compound & symmetry & functional & compression modulus [GPa] & observed \\
\hline
Ti2MoP2 & P4/mbm & r2SCAN & 180 & - \\
intermetallic Mn$_{3}$Pt$_{12}$Ga & Im-3m, no. 229 & r2SCAN & 227 & - \\
RhPt12Zn3 & P4/mmm & r2SCAN & 243 & - \\
In$_{7}$As$_{5}$S$_{3}$ & R3m, no. 160 & r2SCAN+rVV10 & 48 & - \\
MgPb3S3Se & R3m & PET-MAD-S 1.6 (machine-learned potential) & 58 & - \\
titanium oxide Ti$_{3}$O$_{4}$ & Fmm2, no. 42 & r2SCAN+U & 194 & - \\
barium gallium oxide Ba$_{6}$Ga$_{3}$O & P2$_{1}$, no. 4 & r2SCAN & 16 & - \\
RuAsTe & P2$_{1}$/c, no. 14 & r2SCAN & 131 & - \\
V3Fe & Pm-3n & PET-OMat-S (machine-learned potential) & 217 & - \\
potassium neodymium niobium oxide KNd$_{2}$NbO$_{6}$ & P2$_{1}$/c, no. 14 & r2SCAN & 53 & - \\
samarium ferrite (SmFeO$_{3}$) & R3c, no. 161 & r2SCAN & 152 & SmFeO3 (orthorhombic perovskite, Pnma): bulk modulus 183 GPa (powder, synchrotron XRD in diamond anvil cell) \\
manganese palladium sulfide Mn$_{5}$PdS$_{8}$ & F-43m, no. 216 & r2SCAN & 77 & - \\
AuBiOTe & P4/nmm, no. 129 & r2SCAN & 78 & - \\
hcp hafnium metal & P6$_{3}$/mmc, no. 194 & r2SCAN & 111 & bulk modulus 109 GPa (300 K) \\
BeCaPF & P4/nmm, no. 129 & r2SCAN & 80 & - \\
intermetallic ScHf$_{2}$Pt$_{9}$ & P4/mmm, no. 123 & r2SCAN & 240 & - \\
molybdenum rhenium boride MoRe$_{2}$B$_{6}$ & R-3m, no. 166 & r2SCAN & 338 & - \\
rock salt ytterbium(II) selenide & Fm-3m, no. 225 & PBE0 & 50 & bulk modulus 61 GPa (298 K) \\
calcium platinum phosphide Ca$_{2}$PtP & Amm2, no. 38 & PET-OMat-S (machine-learned potential) & 58 & - \\
intermetallic RhCu$_{3}$Al$_{6}$ & P3m1, no. 156 & r2SCAN & 127 & - \\
strontium metaphosphate (SrP$_{2}$O$_{6}$) & P2$_{1}$/c, no. 14 & r2SCAN & 49 & - \\
YWB3 & P21/m & r2SCAN & 218 & - \\
lithium magnesium arsenide LiMgAs & F-43m, no. 216 & r2SCAN+rVV10 & 52 & - \\
V8Al & I4/mmm & r2SCAN & 140 & - \\